First-principles data

r²SCAN+rVV10 run on yttrium indium selenide (YInSe3) (P3m1, no. 156) finished: me* = 0.20 m₀
r2SCAN run on Ca2Rh3As2 (C2/m) finished: interband ε2 at 3 eV = 9.0, interband ε2 at 5 eV = 6.3
r²SCAN+rVV10 run on tungsten molybdenum sulfide (WMoS4) (P-6m2, no. 187), at 600 kelvin finished: lattice thermal conductivity κL in the a direction = 69 W m⁻¹ K⁻¹, κph ∥ b = 69 W m⁻¹ K⁻¹, lattice thermal conductivity along the c axis = 0.84 W m⁻¹ K⁻¹
rVV10 run on manganese tin selenide (MnSnSe4) (P2/m, no. 10), nanosheet, 3-layer-thick film finished: cleavage energy = 0.4 J/m^2
r2SCAN run on intermetallic V2W2Mo3(001) surface (C2/m, no. 12), outermost layer half a plane of Mo, subsurface V finished: perpendicular relaxation of the outermost molybdenum atoms away from the slab's central plane = -0.17 angstrom
r2SCAN run on sodium platinum phosphide (Na2Pt3P) (R-3m, no. 166) finished: logarithmic average phonon frequency ω_log in r2SCAN = 13.2 meV, intrinsic London penetration depth calculated with r²SCAN = 45 nm, clean-limit coherence length = 1863 nm, λ⟨ω²⟩ (r2SCAN) = 130 meV²
r2SCAN run on intermetallic LaCo13 (Fm-3c, no. 226) finished: closest Co–Co contact distance = 2.38 angstrom, nearest-neighbour La–Co distance = 3.27 angstrom
r2SCAN run on BaZnGeSe4 (Ama2, no. 40) finished: r2SCAN band gap without spin-orbit coupling = 1.85 eV [experimental value: band gap 2.46 eV (powder)]
r2SCAN run on intermetallic WRu3 (P-6m2, no. 187) finished: formation enthalpy = 0.1 eV atom⁻¹
r2SCAN run on Ba2AgPtO6 (I4/m) finished: average QTAIM charge of Ag = 1.01 e, average QTAIM charge of Ba = 1.62 e, average QTAIM charge of Pt = 1.92 e, average QTAIM charge of O = -1.03 e
r2SCAN run on hafnium manganese phosphide (Hf3Mn4P4) (Immm, no. 71) finished: single-crystal elastic constant C44 = 91.8 GPa, single-crystal elastic constant C55 = 101 GPa, single-crystal elastic constant C66 = 111 GPa
r2SCAN run on intermetallic Ba3In2Sn9 (Immm, no. 71) finished: reflectivity for light of wavelength 450 nm = 61 %, reflectivity for light of wavelength 550 nm = 63 %, reflectivity for light of wavelength 633 nm = 67 %, reflectivity for light of wavelength 650 nm = 67 %
r2SCAN run on intermetallic La11Ni4Al9 (Cmmm, no. 65) finished: average Bader volume of La = 24.3 Å³, average Bader volume of Ni = 20.9 Å³, average Bader volume of Al = 27.2 Å³
r2SCAN run on intermetallic CaRh2Ga9 (P6/mmm, no. 191) (remark: metallic, and in good metals electrons carry most of the heat) finished: Pugh ratio (K/G) = 2.10, speed of sound (longitudinal) = 4.54 km s⁻¹, transverse elastic wave velocity vt = 2.45 km s⁻¹, mean sound speed = 2.73 km s⁻¹, Debye temp. = 310 K, glass limit of κ_lat = 0.76 W m⁻¹ K⁻¹
r²SCAN+rVV10 run on double perovskite Cs2NaErBr6 finished: formation enthalpy = -2.1 eV atom⁻¹
r2SCAN run on intermetallic Mn2Pd3CuIn2 (R3m, no. 160) finished: copper electric field gradient (Vzz) = 0.28 ×10²¹ V/m², electric field gradient asymmetry η at the copper nucleus = 0.00, magnitude of e²qQ/h at the Cu site = 1.51 MHz, highest Cu NQR frequency = 0.753 MHz